Computed values

crystal	space group	case	experimental value	theory	remark	result
FeF$_3$ (iron trifluoride)	P6/mmm	-	FeF3 (R-3c): volume 12.98 Å³/atom (diffraction)	r²SCAN+U	-	atomic volume 16 Å³ per atom
sodium gold neptunium oxide Na$_2$AuNpO$_6$	C2/m	-	-	DFT-r2SCAN	-	electron density-of-states effective mass 5.8 m₀; effective density of states in the conduction band at 300 K 3.5e+20 cm^-3; energy offset of the second conduction band from the first 0.00 eV; m$_h$ 2.2 m₀; hole density-of-states effective mass 5.3 m₀; effective density of states in the valence band at 300 K 3e+20 cm^-3
La-Rh-Cu compound La$_2$Rh$_3$Cu	R$\bar{3}$m	-	-	DFT-r2SCAN	-	calculated bandgap energy 0.0 eV
Tm-Zn-Sn compound TmZnSn	P6$_3$/mmc	-	-	DFT-HSE06	doubtful: the cells may be in different spin or electronic states, so their differences needn't come from the stated change	net spin moment 0.3 Bohr magnetons per atom
Nb1.875Bi0.125O5	C2/c	random alloy	-	DFT-r2SCAN	-	atomic volume 12 Å³ per atom
copper gold gallium oxide CuAuGa$_2$O$_4$	P$\bar{6}$m2	-	-	DFT-r2SCAN	signs depend on the cell's orientation	electronic EO coefficient r$_{22}$^el -0.10 pm/V
double perovskite Ba$_2$ScTaO$_6$	Fm$\bar{3}$m	nitrogen at the oxygen position	-	r²SCAN with HSE06 band edges	-	unpaired electron number in the q = +1 state 2; unpaired electron number in the q = 0 state 1; unpaired electron number in the q = -1 state 0.00
hafnium molybdenum silicide HfMoSi	P$\bar{6}$2m	with the lattice vectors of TaMoSi	-	DFT-r2SCAN	-	electronic density of states near the Fermi level (within about 0.2 eV) 0.871 states/eV per atom
InGaWO6	P-31c	-	-	DFT-r2SCAN	-	effective mass of electrons 1.50 m₀
scandium cobalt telluride Sc$_5$Co$_2$Te	I4/mcm	-	-	r²SCAN + spin-orbit coupling	-	m$_L$(Co) with spins along the c direction 0.047 μ_B
Y$_2$Cl$_3$ (yttrium sesquichloride)	C2/m	-	-	HSE06 + spin-orbit coupling	-	Seebeck coefficient α (undoped, direction of maximum σ, T = 600 K) -784 μV K⁻¹; Seebeck coefficient α (undoped, direction of maximum σ, T = 900 K) -536 μV K⁻¹
La-Cu-Al compound LaCu$_8$Al$_4$	I4/mmm	-	-	DFT-r2SCAN	metallic, and in good metals electrons carry most of the heat	B/G ratio 2.84; longitudinal elastic wave velocity (v$_l$) 4.98 km/s; transverse sound velocity 2.44 km/s; v$_m$ 2.74 km/s; θ$_D$ 334 K; minimum lattice thermal conductivity κ$_{min}$ 0.92 W/(m K)
CaV4O10	Pmm2	(011) surface, ending in O over O, O, V, V, half a plane of O and O	-	DFT-r2SCAN	-	electron work function 5.7 eV
praseodymium oxysulfide (01$\bar{1}$1)/ruthenium diphosphide (010) stack	-	-	-	r²SCAN+rVV10 with HSE06 band edges	4f levels left out	ΔE$_v$ (Pr$_2$O$_2$S relative to RuP$_2$) -1.09 eV; ΔE$_c$ (Pr$_2$O$_2$S relative to RuP$_2$) 1.74 eV
silver nickel lead oxide Ag$_2$NiPbO$_4$	P2/m	with the lattice vectors of Na$_2$NiPbO$_4$	-	PBEsol+DMFT	-	maximum PM-phase persistent d-shell moment 1.856 μ_B; largest instantaneous d-electron local moment 1.899 μ_B
Sc5MgCo4	P4/mmm	(100) surface, ending in MgCo3 (out of MgCo4) over 5 Sc	-	DFT-r2SCAN	-	electron work function 3.9 eV